Computed values

With DFT (r2SCAN), we obtain for DyCuW2O8 in P-1 a C24 of 4.5 GPa, a C25 of 12.0 GPa, a C26 of -39.7 GPa, a C34 of 6.0 GPa, a C35 of -16.2 GPa and a C36 of -22.6 GPa.

Calculations on Cl2 Cu1 F2 K2 in Cmce, #64 with r2SCAN+U yield a heat of formation of -2.12 eV/atom.

With DFT (r2SCAN), we obtain for Al1 Mn1 Ta6 in Pm-3, #200 a magnitude of the Ta spin magnetic moment with spin-orbit coupling of 0.19 μ_B, a magnitude of the Mn spin magnetic moment with spin-orbit coupling of 2.99 μ_B and a spin contribution to the total magnetic moment with SOC of 0.63 μB per formula unit.

With r2SCAN + spin-orbit coupling, we obtain for Na7Fe3O8 in P-1 an anisotropy constant K of 0.051 MJ/m³ and a MCA energy of 0.026 meV per magnetic atom.

With DFT (r2SCAN), we obtain for Al1 N2 Sc1 in Cm, #8 a mean atomic volume of 10.0 Å³/atom.

Calculations on Co2 In3 La7 in Cmmm, #65 with DFT (r2SCAN) yield a plasma frequency ωp of 2.53 eV, a Fermi-surface rms average of vF of 3.21 ×10⁵ m/s, a bulk resistivity × electron mean free path of 26.9 ×10⁻¹⁶ Ω m², a smallest intraband plasma frequency of 1.57 eV, a largest principal plasma frequency of 2.95 eV and a best-axis ρλ of 21.2 ×10⁻¹⁶ Ω m².

Experiment gives O4 Sc1 V1 (I41/amd) an optical gap of 3.49 eV (77 K, lowest band of the luminescence excitation spectrum). With hybrid DFT (HSE06), we obtain for O4 Sc1 V1 in Cmcm, #63 a computed band gap of 4.71 eV.

Calculations on Ag1 Cu1 In1 Sc1 in F-43m, #216 with HISS (remark: without LO-TO splitting) yield a top zone-centre optical mode of 220 cm^-1.